Calculated properties

According to LDA, Sc$_4$Au$_4$Te$_7$Se in R3m (remark: doubtful: it includes the strain energy of another functional's geometry) has an enthalpy of formation of -0.53 eV per atom.
At the r2SCAN level, a (010)-oriented surface of Zn$_4$Te$_3$S in Pmn2$_1$ shows a surface energy of 0.30 J m⁻².
According to ensemble Monte Carlo (on r2SCAN's valleys corrected by HSE06), AgGa$_2$AsS$_2$ in P$\bar{4}$m2 (bands: hse06, direction: fastest, kelvin: 300, field: 100, length: 50) has a mean electron velocity over the first 50 nm of travel (E = 100 kV/cm) of 3.46 10⁷ cm/s and an electron mobility parallel to the electric field (Monte Carlo) of 1400 cm² V⁻¹ s⁻¹.
At the HSE06 level, AgHgBrF$_2$ in P2$_1$/m shows a computed energy band gap of 1.75 eV.
At the r2SCAN level, ScAl$_2$Sn in I4/mmm shows a plasma frequency ω$_p$ of 5.28 eV, a root-mean-square Fermi velocity of 8.19 ×10⁵ m/s, an electrical resistivity times electron MFP of 15.0 ×10⁻¹⁶ Ω m², a ħω_p,min of 5.26 eV, a largest principal value of ω$_p$ of 5.29 eV and a ρλ product along the best axis of 14.7 ×10⁻¹⁶ Ω m².
At the r2SCAN+U level, RbNa$_2$PuI$_6$ in R3 shows an occupied I 5p band center relative to the valence band maximum of -1.21 eV.
According to r2SCAN+U+rVV10 shifted to the HSE06 gap, C$_3$H$_7$MnNO$_6$ in Pna2$_1$ has a threshold energy for direct absorption of 1 per micrometer of 5.00 eV, a computed absorption edge offset above E$_g$ of 0.08 eV, a threshold energy for direct absorption of 10 per micrometer of 6.63 eV, an absorption coefficient at 589 nm from direct transitions of 0.00 per μm and an ideal solar conversion efficiency of a 0.5 micron thick PV cell without phonon-assisted absorption of 0.0 %.
At the r2SCAN+rVV10 level, ZnInGaSe$_3$S in P1 shows an average Bader charge of Zn of 0.84 e, an average Bader charge of In of 1.19 e, an average Bader charge of Ga of 1.13 e, an average Bader charge of Se of -0.75 e and an average Bader charge of S of -0.91 e.
According to r2SCAN+rVV10 with HSE06 band edges, a native S interstitial in Pd$_3$P$_2$S$_8$ in P$\bar{3}$m1 (in the growth that favours it most) has an E$_{form}$ (E$_F$ at midgap) of 1.48 eV.
According to r2SCAN+rVV10, the PtI$_4$ homobilayer has an interlayer separation energy of 0.268 J m⁻², a shear stiffness K$_s$ of 15.0 GPa/nm and an interlayer distance between facing atomic planes of 1.23 angstrom.
According to r2SCAN + spin-orbit coupling, ZnMnTi2O6 in #146 has a magnetocrystalline anisotropy constant of 0.027 MJ/m³ and an E$_{MAE}$ of 0.018 meV per magnetic atom.
According to r2SCAN, WPt2Cu in P4/mmm has a Fermi-level DOS projected onto W 5d orbitals (per eV per W atom) of 0.78, a Fermi-level DOS projected onto Pt 5d orbitals (per eV per Pt atom) of 0.37 and a Fermi-level DOS projected onto Cu 3d orbitals (per eV per Cu atom) of 0.13.
At the r2SCAN level, CaSmHf8C3N7 in P2/m shows a crystal density of 11.66 g/cm^3, an E$_{compound}$ − E$_{competing}$ phases of 10 meV/atom and a total density of states (TDOS) at E$_F$ of 0.18 per eV per atom.
According to r2SCAN, Sr$_2$AuZn$_4$Ge$_3$ in P$\bar{4}$m2 has a reflectivity at 450 nm of 53 %, a reflectivity at 550 nm of 50 %, a reflectivity at 633 nm of 46 % and a reflectivity at 650 nm of 44 %.
At the r2SCAN level, LiPaVO$_5$ in C2/c shows a hole mass along the b-axis of 1.7 m₀, a hole effective mass m$_h$* at 8° from [100] of 2.7 m₀ and an effective mass of holes at 8° to the ab-plane normal of 7.9 m₀.
At the r2SCAN level, RbCo$_2$Sb$_2$ in I4/mmm shows a net magnetization of 0.00 μB per atom.
At the HSE06 + spin-orbit coupling level, Ge/Si$_{0.3125}$Ge$_{0.6875}$, strained to Ge (001) shows a CBO (Si$_{0.3125}$Ge$_{0.6875}$ relative to Ge) of -0.151 eV, a VBO (Ge relative to Si$_{0.3125}$Ge$_{0.6875}$) of 0.189 eV, a computed energy gap of Ge of 0.716 eV and a computed energy gap of Si$_{0.3125}$Ge$_{0.6875}$ of 0.753 eV.
According to vdW-DF-cx, LiNbO3-type LiTaO$_3$ (+1.5% biaxial strain in the (0001) plane) has a mean atomic volume of 10.9 A^3/atom. In experiments on unstrained LiTaO3 (R3c), the volume is 10.57 Å³/atom (293 K, diffraction).
According to r2SCAN, Ir-193 Mossbauer data on Sc$_2$TaIr$_9$ in P4/mmm has a mean IS (vs. metallic Ir) of 0.62 mm/s.
At the r2SCAN level, CsRbCaCl$_4$ in I4mm (-1.2% biaxial strain in the (001) plane) shows a mean atomic volume of 34.0 A^3/atom.
At the PET-OMAD-S (machine-learned potential) level, Au2Ag6Sb in Immm shows a mean atomic volume of 17.6 A^3/atom.
According to r2SCAN, Na2Cu7O2(SeO3)4Cl4 in P-1 has a m$_e$* of 43.00 m₀.
At the r2SCAN level, Ni2ZrGe in P63/mmc shows a mean atomic volume of 14.2 A^3/atom.
At the r2SCAN level, Y$_3$IrO in Cmcm shows a modulus of rigidity of 41 GPa and a Young's modulus of elasticity of 108 GPa.